## Ce4HfO10 (R-3m)
DFT-r2SCAN results
hole mass (in the ab plane): 1.6 m_e

## NaCl-type TmS
DFT-r2SCAN results
bulk modulus: 112 GPa

## P42/mnm CrO2(100) on Fm-3m ScB12(110)
r2SCAN+rVV10 results
work of separation: 4.22 J/m²
shortest distance across: 1.36 Å
contact potential: 0.989 eV

## KZnPuSe3 (Cmcm)
r2SCAN+rVV10 results
hole mass (along c): 0.42 m_e
hole mass (along a): 2.3 m_e

## Ru7Li (P-3m1, #164)
DFT-r2SCAN results
energy of formation: 0.04 eV/atom

## TlPb2Ta3O10 (P4/mmm)
DFT-r2SCAN results
electron mass (in the ab plane): 0.30 m_e

## delta-TaN, (211) slab
DFT-r2SCAN results
remark: perhaps lowered by a distortion
surface energy: 1.40 J/m2

## SrPd3Ga4 (P4/mmm)
DFT-r2SCAN results
nearest neighbours (Pd–Ga): 2.52 Å
nearest neighbours (Sr–Pd): 3.36 Å

## InLaSr2Se5 (Cmc21, #36)
DFT-HSE06 results
theoretical least direct gap: 2.14 eV
theoretical band gap with spin-orbit coupling: 2.05 eV

## LiRbBr2 (Cmcm, #63)
r2SCAN+rVV10 results
energy above hull: 1 meV/atom
cohesive energy: 3.22 eV/atom
density: 3.42 g/cm³

## Sc3Hf2N (R-3m)
DFT-r2SCAN results
density: 7.19 g/cm³
energy above competing phases: 23 meV/atom
cohesive energy: 5.65 eV/atom
states at Fermi level: 0.47 per eV per atom

## AgAsO3 (R-3)
evGW0@r2SCAN results
theoretical smallest direct gap: 2.458 eV

## cotunnite-type CaF2, interstitial H (H_i)
DFT-HSE06 results
transition level above valence band (+1/-1): 6.49 eV
transition level below conduction band (+1/-1): 3.53 eV

## PbRhMnTi (F-43m, #216)
vdW-DF3-opt1 results
density of states within about 0.2 eV of the Fermi level: 0.413 states/eV per atom
mean Fermi velocity: 1.524 10⁵ m/s
shear modulus (Hill average): 73.07 GPa
Young's modulus (Hill average): 193.7 GPa
elastic constant C11: 270.4 GPa
elastic constant C12: 141.7 GPa

## Ti4RuIr3 (Fmmm)
DFT-r2SCAN results
quadrupole coupling size (Ru): 68.8 MHz
highest NQR line (Ru): 20.3 MHz

## trigonal Se (P3121, #152), -3% biaxial strain in the (0001) plane
DFT (LDA) results
remark: doubtful: it relaxed to a cell whose proportions differ from the given one's by over 8%
volume: 21.9 Å³/atom
experimental value: unstrained Se (P3221): volume 27.10 Å³/atom (diffraction)